Simulation summary

According to r²SCAN+rVV10, Cu₂In₂SeS₃ (C2) has a net moment of 0.00 μB/atom.
At the r²SCAN+rVV10 with HSE06 band edges level, the V_{Zn} defect in magnesium cadmium zinc telluride MgCdZn₂Te₄ (I4̄2m) (remark: further charges may be stable) shows a zero phonon line (electron capture at charge -1) of 1.38 eV, a relaxation energy (electron capture at charge -1) of 0.32 eV, a mean phonon energy (electron capture at charge -1) of 17 meV, a lower bound on the Huang Rhys factor (electron capture at charge -1) of 18.8, a classical barrier to nonradiative capture (electron capture at charge -1) of 0.87 eV and an emission peak if radiative (electron capture at charge -1) of 1.06 eV.
At the r²SCAN + spin-orbit coupling level, LiTl4I5 (R-3m) shows a r2SCAN gap with the coupling of 1.62 eV.
At the r²SCAN+rVV10 level, the strontium calcium bromide Sr₅CaBr₁₂ (C2/m) shows an energy above hull of 53 meV/atom, a cohesive energy of 4.00 eV/atom and a density of 3.72 g/cm³.
According to GW (G₀W₀@HSE06), C₂H₇NS (Cc) has a computed smallest direct gap of 6.519 eV.
At the r²SCAN+rVV10 shifted to the HSE06 gap level, Bi₆AtO₁₂ (R3̄) shows a computed onset above band gap of 0.32 eV, an onset of direct absorption at 10 per μm of 1.66 eV, a direct absorption at 589 nm of 8.5 per μm and an efficiency of an ideal solar cell 0.5 μm thick by direct absorption of 21.3 %.
At the DFT (r2SCAN) level, Ni2Pd4P3 (Amm2) (remark: metallic, and in good metals electrons carry most of the heat) shows a bulk over shear modulus of 5.73, a longitudinal sound speed of 4.70 km/s, a transverse sound speed of 1.77 km/s, a mean sound speed of 2.01 km/s, a Debye temperature of 253 K and a minimum lattice thermal conductivity of 0.82 W/(m K).
At the DFT (r2SCAN) level, B8 barium oxide ((112̄0) in-plane biaxial strain of -3%) shows an energy relative to the unstrained cell of 15.17 meV/atom and a mean in-plane stress, positive in tension of -3.896 GPa.
According to r²SCAN + spin-orbit coupling, LiTeO2Cl (P21/m) has a r2SCAN gap with the coupling of 3.14 eV.
At the DFT (PBEsol) level, In₃Al₂P₄Sb (Imm2) shows a shear modulus (Hill average) of 33.07 GPa, a Young's modulus (Hill average) of 85.27 GPa, a Poisson's ratio (Hill average) of 0.289, a Vickers hardness (empirical estimate) of 4.994 GPa and a longitudinal speed of sound in a polycrystal of 5.095 km/s.
According to DFT (r2SCAN), manganese thiogallate (MnGa₂S₄) (I4̄) has a bulk modulus of 44 GPa.
At the DFT (r2SCAN) level, the yttrium scandium rhodium germanide Y₄ScRh₆Ge₆ (Im3̄m) shows a bulk modulus of 131 GPa.
At the DFT (r2SCAN) level, the strontium plutonium niobium oxide Sr₂PuNbO₆ (C2/m) shows a volume of 14.7 Å³/atom.
According to DFT (r2SCAN), Ca₂Cu₃AuSn₄ intermetallic (P4̄m2) has a nearest neighbours (Cu–Sn) of 2.51 Å, a nearest neighbours (Au–Sn) of 2.69 Å and a nearest neighbours (Ca–Sn) of 3.35 Å.
According to hybrid DFT (HSE06), a (101̄1)-oriented surface of Sr₆YRh(BO₃)₆ (R3̄) (terminated by half a layer of YO₂, with B beneath, from the bulk band edges) has a surface ionization energy of 6.03 eV.
At the HSE12s level, the zirconium tungsten carbide Zr₂WC₂ (P4/mbm) (remark: without LO-TO splitting) shows a top optical phonon of 577 cm-1.
According to r²SCAN+rVV10 with HSE06 band edges, the Sr_{Ag} defect in AgCuInGaTe₄ (I4̄) (optimal growth conditions for forming the defect) has a formation energy with Fermi level in mid gap of 1.75 eV.
According to hybrid DFT (HSE06), Be_{In}-Sn_{In} in zincblende indium phosphide has a binding energy (positive if they attract) (Be_In(-1) + Sn_In(+1) → Be_In–Sn_In(0)) of 0.28 eV.
According to DFT (r2SCAN), the rhodium silicide Rh₃Si₂ (P3̄m1) has a colour CIELAB (L*) of 76, a colour CIELAB (a*) of 1, a colour CIELAB (b*) of 5 and a colour CIELAB (C*) of 5.
At the DFT (r2SCAN) level, silver indium sulfide (AgInS₂) (P4̄m2) shows a lowest optical phonon at the zone centre (negative if imaginary) of 39.49 cm⁻¹.
According to DFT (PBEsol), the manganese nickel antimonide MnNiSb₂ (P3̄m1) (remark: not the ground state) has an energy of formation of -0.12 eV/atom.
At the r²SCAN+rVV10 level, VPt₃ intermetallic (Pmmn) shows a volume of 14.6 Å³/atom. In experiments on VPt3 (Pm-3m), the volume is 14.49 Å³/atom (diffraction).
According to DFT (r2SCAN), the niobium nitride Nb₄N₅ (I4/m) has a bulk modulus of 290 GPa.
At the r²SCAN+rVV10 level, the palladium tin antimonide Pd₄SnSb₁₂ (Im3̄) shows a computed band gap with spin-orbit coupling of 0.00 eV.